{"formula": "CsCl-type TiIr", "xc": "r2SCAN+rVV10", "589 nm reflectivity [%]": 42.43, "refractive index at 589 nm": 3.678, "k at 589 nm": 1.916, "refractive index at 193 nm": 1.067, "k at 193 nm": 2.555}
{"formula": "cubic perovskite potassium zinc fluoride", "measured": "volume 13.29 Å³/atom (diffraction)", "xc": "r2SCAN", "average volume per atom [Å3/atom]": 13}
{"formula": "In8Sn", "sg": "I4/mmm", "xc": "r2SCAN", "volume-normalized absorption cross section of a small nanosphere in water (400–700 nm) [μm²/μm³]": 4.0, "volume-normalized absorption cross section of a small nanosphere in water (700–1350 nm) [μm²/μm³]": 1.2}
{"formula": "C3 Si2 V1", "sg": "No. 8", "xc": "SevenNet-l3i5 (machine-learned potential)", "minimum optical phonon frequency ω_min at the Γ point (imaginary modes negative) [cm⁻¹]": 129.7}
{"formula": "yttrium vanadium oxide Y₂V₂O₇", "sg": "No. 2", "xc": "r2SCAN+U", "electron effective mass in a direction tilted 12 degrees from the a axis [m_0]": 4.5, "conduction-band effective mass at 6° from [011̄] [m_0]": 9.7, "conduction-band effective mass at 14° from [11̄1̄] [m_0]": 13}
{"formula": "intermetallic SrAu₄ZnIn", "sg": "No. 119", "xc": "r2SCAN", "interband imaginary permittivity ε″ at 0.5 eV": 52, "interband imaginary permittivity ε″ at 0.75 eV": 68, "interband imaginary permittivity ε″ at 1 eV": 40, "interband imaginary permittivity ε″ at 1.25 eV": 32, "interband imaginary permittivity ε″ at 1.5 eV": 26, "interband imaginary permittivity ε″ at 2 eV": 20}
{"formula": "barium palladium hydride BaPdH₄", "sg": "No. 63", "xc": "r2SCAN", "ΔEf [eV/atom]": -0.4}
{"formula": "CuAl2-type iron distannide", "xc": "r2SCAN", "average on-site IFC (Fe) [N/m]": 102, "average on-site IFC (Sn) [N/m]": 97}
{"formula": "Bi3InSe3Te3", "sg": "R3m", "xc": "rVV10", "calculated electronic band gap [eV]": 0.3}
{"formula": "Ho2Al", "sg": "Pnma", "xc": "r2SCAN", "remark": "metallic, and in good metals electrons carry most of the heat", "Pugh's ratio B/G": 1.80, "longitudinal speed of sound [km/s]": 3.66, "sound velocity vT (shear mode) [km/s]": 2.07, "Debye velocity [km/s]": 2.30, "θD [K]": 232, "κL,min [W/m·K]": 0.50}
{"formula": "barium strontium magnesium antimonide BaSrMgSb₂", "sg": "No. 36", "case": "p-type carriers", "xc": "r2SCAN+SOC", "remark": "The undoped crystal's own electrons and holes change the coefficient by 10 μV/K or more up to 10¹⁸ per cm³ at 900 K, and the second set's often at heavier doping and lower temperature too. Those values hang on the gap, and on giving electrons and holes the same relaxation time. r2SCAN usually makes a gap too narrow. HSE06 gives these bands a gap of 0.86 eV", "900 K Seebeck coefficient when doped to 1e+18 carriers per cubic centimeter [μV/K]": 307, "900 K Seebeck coefficient when doped to 1e+19 carriers per cubic centimeter [μV/K]": 385, "900 K Seebeck coefficient when doped to 1e+20 carriers per cubic centimeter [μV/K]": 210, "900 K Seebeck coefficient when doped to 1e+21 carriers per cubic centimeter [μV/K]": 72}
{"formula": "carbon", "sg": "No. 71", "measured": "density 2.25 g/cm³ (3D-polymerized body-centred orthorhombic, phase C, polycrystal, quenched from 13 GPa, 670 K, direct density measurement); C (phase not stated): cohesive energy 7.36 eV per atom (0 K, given for graphite or diamond alike)", "xc": "r2SCAN+rVV10", "volumetric mass density [g/cm^3]": 1.95, "decomposition energy (negative if stable) [meV per atom]": 426, "cohesive energy [eV/atom]": 7.28}